## CuNi2Ta (I4/mmm)
r2SCAN results
average volume per atom: 12.3 Å³/atom

## ZrHfSr2P4 (P-1)
r2SCAN results
average volume per atom: 22.7 Å³/atom

## InZr4MgN2 (P-6m2)
r2SCAN results
average volume per atom: 17.8 Å³/atom

## Y2HfSi (Pbcm)
r2SCAN results
average volume per atom: 25.2 Å³/atom

## Zn2CuPdSr4 (P-6m2)
BEEF-vdW results
average volume per atom: 34.4 Å³/atom

## GaAlIn2B2N6 (P1), pressure: 4.5 GPa
LDA results
average volume per atom: 10.5 Å³/atom

## AuPt2Sr6 (P-31m)
optB88-vdW results
average volume per atom: 38.0 Å³/atom

## SnPb4Se3Te2 (R-3m)
PBEsol results
average volume per atom: 29.9 Å³/atom

## Nb2Ti (P63/mmc)
HSE06 results
average volume per atom: 17.8 Å³/atom

## Pt6MgAl (Fm-3m)
WC results
average volume per atom: 14.9 Å³/atom

## VHfO4 (I41md)
PBEsol results
average volume per atom: 11.0 Å³/atom

## Au3Pt5 (R-3m)
TM results
average volume per atom: 15.7 Å³/atom

## Zr3Sr2BaO9 (P4/mmm)
HSE06 results
average volume per atom: 14.3 Å³/atom

## Mn4NO (I41md)
PET-OMat-S (machine-learned potential) results
remark: not the ground state; doubtful: it relaxed to a cell whose proportions differ from the given one's by over 8%
average volume per atom: 14.5 Å³/atom

## Sn2HfS4Se2 (Cm), -1.2% (001) biaxial strain
rVV10 results
average volume per atom: 24.4 Å³/atom

## Zn3Au2Pt (C2/c)
r2SCAN results
average volume per atom: 15.3 Å³/atom

## Sn5Co4 (P-4c2)
r2SCAN results
average volume per atom: 17.9 Å³/atom

## SnRhCoSc (Pmmm)
HSE06 results
average volume per atom: 16.1 Å³/atom

## MgSi8C8 (R-3m)
r2SCAN results
average volume per atom: 10.6 Å³/atom

## PdZr3Hf3Sb2 (P-62m)
PBEsol results
average volume per atom: 20.9 Å³/atom

## GaBaH5 (P21)
r2SCAN results
average volume per atom: 14.0 Å³/atom

## AcNiO2 (P4/mmm)
r2SCAN results
average volume per atom: 14.2 Å³/atom

## spinel Sc2CdS4
HSE06+D3 results
average volume per atom: 21.5 Å³/atom

## CdI2-type SiS2
rev-vdW-DF2 results
average volume per atom: 18.3 Å³/atom
expt.: SiS2 (I-42d): volume 21.34 Å³/atom (diffraction)